First-principles data

Task: estimate the r²SCAN+rVV10 with HSE06 band edges result for P-3m1 BaMg2Sb2(0001) on R-3c Ga2O3(0001).
Answer: valence band offset of BaMg2Sb2 with respect to Ga2O3 3.71 eV and conduction band offset of BaMg2Sb2 with respect to Ga2O3 0.246 eV

As measured, SrZnO2 (Pnma) has a volume of 13.90 Å³/atom (diffraction).
Task: estimate the r²SCAN+D3(BJ) result for strontium zinc oxide (space group P3121, No. 152).
Answer: atomic volume 15 Å^3/atom

Task: estimate the r2SCAN meta-GGA result for Ni2RuTa (space group P4/mmm, No. 123) (remark: the magnetic order is undecided).
Answer: net magnetic moment μ 0.1 μB/atom

When Ge (Fd-3m) is measured, the C44 is 68 GPa (diamond, 300 K).
Q: What does rVV10 give for diamond-cubic Ge (space group Fd-3m)?
A: The elastic tensor component C33 is 95.7 GPa, the elastic tensor component C44 is 50.6 GPa and the elastic tensor component C66 is 50.6 GPa.